Computed values

r2SCAN+rVV10 run on orthorhombic Be₃Li₂K₂F₁₀ (P2₁2₁2) finished: volume = 14.9 Å³/atom
r2SCAN run on tetragonal PtCo₂Mn (P4/mmm) finished: volume = 13.1 Å³/atom
r2SCAN+rVV10 run on orthorhombic RbGeI₃ (P2₁2₁2₁) finished: volume = 40.7 Å³/atom [expt.: RbGeI3 (Pm-3m): volume = 43.07 Å³/atom (diffraction)]
r2SCAN+rVV10 run on monoclinic HgAgOBr (P2₁/c) finished: volume = 20.9 Å³/atom
r2SCAN run on orthorhombic Al₂Cu₂YLi (Cmmm) finished: volume = 16.3 Å³/atom
r2SCAN run on PaF5 (R32) finished: volume = 20.6 Å³/atom
r2SCAN run on monoclinic V₂Ca₃Li₄N₆ (C2/m) finished: volume = 11.8 Å³/atom
r2SCAN run on ScBe2 (P6/mmm) finished: volume = 13.8 Å³/atom